Computed values

Calculations on HgTiTe2 (P63/mmc) with r²SCAN yield an atomic volume of 30 Å^3/atom.
Calculations on thallium bromide (P212121, #19) with r²SCAN+rVV10 yield an E_f of -0.9 eV per atom. Experiment gives TlBr (Pm-3m) a formation enthalpy of -173.2 kJ/mol (298.15 K).
Calculations on NbGaSr2O6 (I4/m, #87) with HSE yield a theoretical band gap of 5.0 eV. Measurements on NbGaSr2O6 (I4/m) find a band gap of 3.8 eV (powder, diffuse reflectance).
Calculations on NiMgO2 (C2/m, #12) with r²SCAN yield a theoretical density of 5.22 g/cm3, an E_hull (compound itself excluded from the hull) of 11 meV/atom and a cohesive energy per atom of 5.09 eV per atom.
With r²SCAN, we obtain for monoclinic AlGaO3 (C2/m, #12) a theoretical density of 4.89 g/cm3, an E_hull (compound itself excluded from the hull) of 2 meV/atom and a cohesive energy per atom of 5.69 eV per atom.
Calculations on SnCaSr (Pnma, #62) with r²SCAN yield a lightest principal electron mass of 0.12 m_0, a heaviest principal electron mass of 0.81 m_0, a DOS effective mass of electrons m_de of 0.39 m_0, an interband spacing to the next-higher band at the electron band edge of 0.76 eV, a closest approach in energy of the next band to the lowest conduction band in the vicinity of the CBM of 0.61 eV and a hole effective mass in the lightest direction of 0.24 m_0.
Calculations on geikielite (magnesium titanate) (R-3, #148) with r²SCAN yield an atomic volume of 10 Å^3/atom. In experiments on it, the volume is 10.25 Å³/atom (diffraction).
Calculations on zinc oxide (F-43m, #216) (-1.2% biaxial strain in the (001) plane) with GGA-PBE yield a strain-induced change in total energy of 1.163 meV/atom and a half-trace of the in-plane stress tensor (compression negative) of -1.254 GPa.
Calculations on Ge2InSbTe5 (P3m1, #156) (+0.5% uniaxial strain along [11-20]) with rev-vdW-DF2 yield an atomic volume of 30 Å^3/atom.
Calculations on rock-salt LaS (Fm-3m) (+2% biaxial strain in the (001) plane, other dimensions held) with GGA-PBEsol yield a mean NN distance of 2.903 Å, a distance from sulfur to the closest atom in its first coordination shell of 2.903 Å and a longest S bond length in the first coordination shell of 2.961 Å.
With GGA-PBE, we obtain for lithium hydride (Fm-3m, #225) (+2% uniaxial strain along [111]) a static relative permittivity of 15. Measurements on unstrained LiH (Fm-3m) find a static permittivity of 12.9 (table mostly at 300 K).
Calculations on RbTlSb2Te4 (R-3m) with HSE yield an atomic volume of 36 Å^3/atom.
Calculations on hafnium diantimonide (I4/mcm, #140) with PBEsol with the coupling to phonons yield a Sommerfeld coefficient of 1.45 mJ/(mol K²).
Calculations on Ga4NiLuH (Cmcm, #63) (no spin) with r²SCAN yield a theoretical density of 8.33 g/cm3, a cohesive energy per atom of 3.58 eV per atom and a Fermi-level density of states of 0.284 per eV per atom.
Calculations on Co5Pt3Pd2 (P2/m) (spins alternating (010) planes) with LDA (VWN) yield an average DOS within approximately ±0.4 eV of the Fermi level of 1.685 states/eV per atom and a largest atomic spin magnetic moment of 1.621 μB.
With r²SCAN+rVV10, we obtain for LuPS4 (P-1) an E_f of -1.2 eV per atom.
With SCAN, we obtain for CdZnS2 (P3m1) a theoretical largest energy gap near the Fermi level of 1.581 eV and a theoretical HOMO-LUMO energy gap ΔE_HL of 1.581 eV.
Calculations on TiCuBr6 (P-421m, #113) with r²SCAN+rVV10 yield an E_f of -0.9 eV per atom.
With GGA-PBEsol, we obtain for YbAg2Si2 (I4/mmm) a constant-volume pressure rise per kelvin at room temperature from DFT-PBEsol of 4.01 MPa/K.
Calculations on Sr2ZnN2 (I4/mmm) (+1.5% biaxial strain in the (001) plane) with vdW-DF-C09 yield an atomic volume of 19 Å^3/atom. Measurements on unstrained Sr2ZnN2 (I4/mmm) find a volume of 19.24 Å³/atom (diffraction).
With GGA-PBE, we obtain for Rh3FeN (P4/mmm, #123) a theoretical density of 10.05 g/cm3, an E_hull (compound itself excluded from the hull) of 248 meV/atom, a cohesive energy per atom of 5.28 eV per atom and a Fermi-level density of states of 1.21 per eV per atom.
Calculations on Pt3RuCsP2 (Amm2, #38) with r²SCAN yield a theoretical density of 10.15 g/cm3, an E_hull (compound itself excluded from the hull) of 113 meV/atom, a cohesive energy per atom of 4.89 eV per atom and a Fermi-level density of states of 0.48 per eV per atom.
With r²SCAN+rVV10, we obtain for P4O6S4 (I-4c2) an atomic volume of 19 Å^3/atom. As measured, it has a volume of 20.20 Å³/atom (diffraction).
With r²SCAN+D4, we obtain for MoWS4 (Pmm2, #25) an E_f of -0.9 eV per atom.